Simulation summary

Crystal & Symmetry & Case & experiment & Theory & Remark & Result \\
\hline
rutile tin dioxide & P42/mnm, #136 & - & - & r2SCAN meta-GGA & - & mean Bader basin volume (Sn) 9.9 Å³; mean Bader basin volume (O) 13.2 Å³ \\
CdZnGe2As4 & I-4, #82 & - & - & r2SCAN meta-GGA & - & electronic permittivity 14.6; ionic permittivity 1.97; refractive index 3.82; birefringence 0.124; reflectance below the gap 0.343; electronic polarisability 37.4 Å³ per formula unit \\
HfRuIrGa & F-43m, #216 & - & - & GW (G0W0 from HSE06) & - & quasiparticle weight at valence top 0.78; quasiparticle weight at conduction bottom 0.74 \\
BeInCl3 & C2/m & - & - & r2SCAN+rVV10 & - & distance to the next valence band 0.27 eV \\
Rb2Er2ZrS6 & C2/m & - & - & r2SCAN+rVV10 & - & distance to the next valence band 0.00 eV \\
Cs2LiBiCl6 & Fm-3m & - & - & r2SCAN+rVV10 & - & calculated band gap 4.03 eV \\
(001) molybdenum ditelluride surface & Cmce, #64 & Te termination above Mo, pattern: 1 of 2 that end so, from the bulk band edges & MoTe2 (P63/mmc): surface electron affinity = 4.14 eV (film, 5.6 nm, UPS valence edge combined with the Tauc gap) & HSE06 hybrid DFT & - & surface electron affinity 3.81 eV \\
Tl6Se2S & P-3, #147 & - & - & HSE06+D3 & - & bulk modulus in HSE06 24 GPa; shear modulus in HSE06 10 GPa; Young's modulus in HSE06 27 GPa; mean sound speed 1.19 km/s; shear modulus of the softest plane and direction 6.3 GPa \\
fcc Ag(110) on an orthorhombic CaMnO3(100) substrate & - & - & - & r2SCAN+rVV10 with HSE06 band edges & this method failed a lab check: a barrier's change between two metals on one substrate & electron barrier 0.173 eV; hole barrier 1.74 eV \\
Cu2HgGeSeS3 & Cm, #8 & - & - & r2SCAN + spin-orbit coupling & The undoped crystal's own electrons and holes change the coefficient by 10 μV/K or more up to 10¹⁸ per cm³ at 300 K, up to 10¹⁹ at 600 K and up to 10²⁰ at 900 K, and the second set's often at heavier doping and lower temperature too. Those values, of which some even have their sign reversed, hang on the gap, and on giving electrons and holes the same relaxation time. r2SCAN usually makes a gap too narrow. HSE06 gives these bands a gap of 0.95 eV & undoped Seebeck coefficient with scattering by density of states (300 K) -325 μV/K; undoped Seebeck coefficient with scattering by density of states (600 K) -148 μV/K; undoped Seebeck coefficient with scattering by density of states (900 K) -98 μV/K \\
Hf2Ru & P-3m1, #164 & - & - & r2SCAN-L & - & density of states within about 0.2 eV of the Fermi level 1.255 states/eV per atom \\
R-3m Bi2Se3(0001) on R3m MoS2(0001) & - & - & - & r2SCAN+rVV10 & - & work of separation 0.26 J/m²; shortest distance across 3.31 Å; interface dipole -0.05 eV \\
MgHg4S5 & P3m1, #156 & ordering with P3m1 symmetry, 20% of pairs unlike & - & HSE06 hybrid DFT & - & calculated smallest direct gap 0.762 eV \\
TiPdAl2 & P4/mmm, #123 & - & - & r2SCAN meta-GGA & - & states at the Fermi level per eV per atom of its element (Ti 3d) 0.78; states at the Fermi level per eV per atom of its element (Pd 4d) 0.15; states at the Fermi level per eV per atom of its element (Al 3p) 0.16 \\
ZrNbAs & Pnma, #62 & - & - & r2SCAN meta-GGA & - & states at the Fermi level per eV per atom of its element (Zr 4d) 0.63; states at the Fermi level per eV per atom of its element (Nb 4d) 0.59; states at the Fermi level per eV per atom of its element (As 4s) 0.011; states at the Fermi level per eV per atom of its element (As 4p) 0.084 \\
BaSrSn & Pnma, #62 & mobile electrons & - & HSE06 + spin-orbit coupling & - & highest power factor over relaxation time (with a coefficient of at least 100 microvolt per K, 300 K) 6.1 ×10¹⁰ W/(m K² s) \\
Ba2UCu2As4 & C2/m, #12 & - & - & r2SCAN+rVV10 & - & formation energy -0.91 eV per atom \\
ThCr2Si2-type HoIr2Si2 & - & - & - & r2SCAN meta-GGA & metallic, and in good metals electrons carry most of the heat & bulk over shear modulus 1.68; longitudinal sound speed 5.29 km/s; transverse sound speed 3.05 km/s; mean sound speed 3.39 km/s; Debye temperature 398 K; minimum lattice thermal conductivity 0.99 W/(m K) \\
SrLa2InN & P4/mmm, #123 & - & - & r2SCAN+rVV10 & - & formation energy -0.96 eV per atom \\
Zn2OSe & I-42d, #122 & - & - & r2SCAN meta-GGA & - & mean Bader basin volume (Zn) 12.3 Å³; mean Bader basin volume (O) 13.6 Å³; mean Bader basin volume (Se) 27.5 Å³ \\
Rb4OBr2 & I4/mmm & - & volume = 36.52 Å³/atom (diffraction) & SevenNet-0 (machine-learned potential) & - & volume 38.1 Å³ per atom \\
Rb2NaAlH6 & Fm-3m & - & - & HISS & - & calculated widest gap near the Fermi level 3.921 eV; calculated gap between filled and empty levels 3.921 eV \\
Ba2TmO3Cl & P4/nmm & - & - & r2SCAN meta-GGA & - & electron density of states mass 0.77 m_e; effective density of conduction states at 300 K 1.7e+19 per cm³; distance to the next conduction band 0.59 eV \\
V3InN & Pm-3m & - & - & r2SCAN meta-GGA & - & shear modulus 73 GPa; Young's modulus 185 GPa \\